Calculations on wurtzite silicon carbide (ε_biax = -0.75% in the (10-10) plane) with PBE+D3(BJ) yield an average volume per atom of 10.1 A^3/atom. As measured, unstrained SiC (P63mc) has a volume of 10.34 Å³/atom (diffraction).
Calculations on KWO2N (P4mm) with r2SCAN+rVV10 yield an average volume per atom of 13.2 A^3/atom.
Calculations on dihafnium silicide (Hf2Si) (I4/mcm, #140) with r²SCAN yield an average volume per atom of 18.5 A^3/atom.
Calculations on rock-salt strontium sulfide (under uniaxial strain of +2.4% in the [111] direction) with PET-MAD-S 1.6+D3(BJ) (machine-learned potential) yield an average volume per atom of 27.5 A^3/atom. Measurements on unstrained SrS (Fm-3m) find a volume of 27.27 Å³/atom (diffraction).
With r2SCAN+rVV10, we obtain for Tl2PbW2O8 (R-3m, #166) an average volume per atom of 17.3 A^3/atom.
Calculations on Sc2In (P63/mmc, #194) with PET-OMAD-S (machine-learned potential) yield an average volume per atom of 22.3 A^3/atom.
Calculations on CaYPd4Au2 (I4/mmm, #139) with GGA-PBEsol yield an average volume per atom of 17.1 A^3/atom.
With r²SCAN, we obtain for Pt2PdSi (I4/mcm, #140) an average volume per atom of 14.7 A^3/atom.
Calculations on WC-type molybdenum phosphide with PET-OMAD-S (machine-learned potential) yield an average volume per atom of 14.1 A^3/atom. Experiment gives it a volume of 14.35 Å³/atom (diffraction).
With r²SCAN, we obtain for LiNbN2 (P3, #143) an average volume per atom of 11.3 A^3/atom.
With GGA-PBE, we obtain for molybdenum (Mo) (Im-3m, #229) an average volume per atom of 15.8 A^3/atom. As measured, it has a volume of 15.59 Å³/atom (diffraction).
Calculations on Sr5Si3 (I4/mcm) with r²SCAN yield an average volume per atom of 32.3 A^3/atom. Experimentally, it has a volume of 32.17 Å³/atom (298 K, diffraction).
With r²SCAN, we obtain for ScNi3B2 (Imma, #74) an average volume per atom of 10.2 A^3/atom.
Calculations on BiFeO3 (P213) with PBE+U yield an average volume per atom of 13.7 A^3/atom. In the lab, BiFeO3 (R3c) shows a volume of 12.40 Å³/atom (10 K, diffraction).
With r²SCAN, we obtain for Ho2Ni2BeB6 (Cmmm, #65) an average volume per atom of 10.2 A^3/atom.
Calculations on α-GeTe (R3m) with RPBE yield an average volume per atom of 29.4 A^3/atom. Experimentally, GeTe (Fm-3m) has a volume of 27.16 Å³/atom (diffraction).
Calculations on L10 PtCd with DFT-LDA yield an average volume per atom of 16.1 A^3/atom.
With DFT-LDA, we obtain for TiTa2N3 (P-6m2, #187) an average volume per atom of 10.1 A^3/atom.
With r²SCAN, we obtain for CuBe2AlB2 (P-4m2) an average volume per atom of 9.8 A^3/atom.
Calculations on IrBS3 (C2/m, #12) with r²SCAN yield an average volume per atom of 15.1 A^3/atom.
Calculations on SrPtS (Pnma, #62) with r2SCAN+rVV10 yield an average volume per atom of 23.2 A^3/atom.
With GGA-PBEsol, we obtain for HfVCSi (P4/mmm, #123) an average volume per atom of 13.8 A^3/atom.
With GGA-PBEsol, we obtain for Cd3MgZn2Te6 (P31m, #157) an average volume per atom of 31.9 A^3/atom.
Calculations on SmCo2Be2 (C2/m) with r²SCAN yield an average volume per atom of 13.8 A^3/atom.